Simulation summary

We ran r2SCAN+rVV10 on monoclinic Ba2ScIn3O8 (P2_1/c) and found that its donor level depth EC − ED (hydrogenic model) is 25.17 meV, its donor Bohr radius is 18.5 Å and its static dielectric constant for point-charge screening is 15.3.
When tetragonal Rb2PdH4 (P4_2/mnm) is calculated with HSE06, the theoretical direct band gap is 4.33 eV.
When tetragonal Li2CdGeO4 (I-42m) is calculated with r2SCAN, for one domain at 0 K, the magnitude of d33 along [001] is 0.0 pC/N.
We ran r2SCAN on Pt4AuSi (I4/mcm) and found that its formation energy from the elements is -0.2 eV atom⁻¹.
When half-Heusler ScAuSn is calculated with PET-OMAD-S (machine-learned potential), the bulk modulus B is 94 GPa.
When Li3N-type Na3N is calculated with r2SCAN, the density is 1.73 g/cm3, the energy above the lowest-energy combination of other phases is 262 meV per atom, the cohesive energy (E_coh) is 1.80 eV atom⁻¹ and the electronic DOS g(EF) is 0.05 per eV per atom.
We ran HSE06 on NaCl-type KH and found that its theoretical min. direct gap is 4.539 eV.
We ran PBE+D3(BJ) on a sheet of 1T-TiSe2 (P-3m1) (3 layers) and found that its energy of cleavage is 0.6 J/m².
When cubic Si3NbN4 (Pm-3m) is calculated with r2SCAN, the formation energy from the elements is 0.2 eV atom⁻¹.
We ran r2SCAN on rhombohedral NiRu (R-3m) ((0001) plane strained biaxially by +2.4%) and found that its mean atomic volume is 13 Å3/atom.
We ran PET-OMAD-S (machine-learned potential) on wurtzite BP ((0001) plane strained biaxially by +1%) and found that its lowest optical phonon frequency at Γ (imaginary shown as negative) is 188.2 cm⁻¹, its average lattice thermal conductivity at 300 K is 394.6 W/mK, its κL perpendicular to c at 300 K is 417.5 W/mK, its κL along the c axis at 300 K is 348.7 W/mK and its average κL at 300 K (isotopically pure) is 425.7 W/mK. When unstrained BP (F-43m) is measured, the thermal conductivity is 540 W/(m K). When unstrained BP (cubic, F-43m) is measured, the thermal conductivity is 500 W/(m K) (298 K). When unstrained BP (zincblende, F-43m) is measured, the thermal conductivity is 4.6 W/(cm K), or 460 W/(m K).
When chalcopyrite CuInTe2 is calculated with LDA, the mean atomic volume is 28 Å3/atom. In the lab, it shows a volume of 29.33 Å³/atom (diffraction).
We ran r2SCAN on tetragonal MgV2H7 (I4mm) and found that its maximum local moment m_max is 1.50 μ_B, its net magnetization is 0.00 T and its spin polarization ratio at the Fermi energy (absolute value) is 0.0 %.
We ran the learned potential PET-OMATPES, at its own relaxed structure and not DFT's on tetragonal KMnSb2 (I4/mmm) and found that its volume from machine-learning force field relaxation without DFT refinement is 31.75 Å3/atom, its formation energy after relaxation with a machine-learned potential only is -0.401 eV atom⁻¹ and its MLIP E_hull (MLIP-relaxed structure) is 67 meV per atom.
When tetragonal KPt4Sn2 (I4/mcm) is calculated with PBE, the density is 11.84 g/cm3, the cohesive energy (E_coh) is 4.55 eV atom⁻¹ and the electronic DOS g(EF) is 0.39 per eV per atom.
When HfTiGe2Si2 (F222) is calculated with PET-MAD-S 1.6 (machine-learned potential), the formation energy from the elements is -0.4 eV atom⁻¹.